- double perovskite barium yttrium niobate: MACE-MPA-0 (machine-learned potential) average volume per atom 16 Å³/atom [experimental value: volume = 14.99 Å³/atom (diffraction)]
- L12 ZrIr3 (space group Pm-3m): PBEsol average volume per atom 15 Å³/atom [experimental value: volume = 15.33 Å³/atom (diffraction)]
- KOCN (potassium isocyanate) (space group R3m, No. 160): r²SCAN mass per unit volume 1.70 g/cc, cohesive energy of the solid 5.10 eV atom⁻¹
- Ba₂Cu₃O₆ (space group Pmmm, No. 47): r²SCAN average volume per atom 16 Å³/atom
- MgO (space group Fm-3m), -1% biaxial strain in the (111) plane: rigid-ion Morse (force field) average volume per atom 9 Å³/atom [experimental value: unstrained MgO (Fm-3m): volume = 9.35 Å³/atom (300 K, diffraction)]
- CuNCl (space group C2/m, No. 12): r2SCAN+D3 exfoliation energy normalised by in-plane area 19.4 meV Å⁻²
- LaThBe₄Si₄ (space group P4/mmm, No. 123): PBEsol with the coupling to phonons electronic specific heat coefficient γ 14.82 mJ/(mol K²)
- ZnBr₂ (zinc(II) bromide) (space group R-3m, No. 166): r2SCAN+D3(BJ) (remark: doubtful) lattice constant c 18.62 Å [experimental value: a = 3.92, c = 18.73 Å (CdCl2 type)]